The first electron affinity of thallium (Tl) is 31 kJ/mol. Lead (Pb)'s first electron affinity is 34 kJ/mol. What is the first electron affinity of bismuth (Bi)? It is 91 kJ/mol. What is the first electron affinity of astatine (At)? It is 233 kJ/mol. The first electron affinity of radon (Rn) is not positive, as its atom forms no stable anion. Tables give the first electron affinity of thorium (Th) as 59 kJ/mol.